The measured first ionization energy of silicon is 8.15 eV.

Tellurium has a first ionization energy of 9.01 eV.